Calculated properties

[DFT (r2SCAN)] monoclinic IrO₂F [#9]: formation energy per atom = -1.0 eV per atom
[DFT (PBEsol)] CuZn2GaS4 [I-42m]: formation energy per atom = -0.7 eV per atom
[DFT (PBEsol)] monoclinic InB₃NP₃ [#6]: formation energy per atom = 0.0 eV per atom
[r2SCAN+U+rVV10] alpha-chromium tetrafluoride: formation energy per atom = -2.6 eV per atom; vs measured: formation enthalpy = -1203 kJ/mol, or -2.493 eV per atom (at 298 K, from gas-phase and heterogeneous equilibria)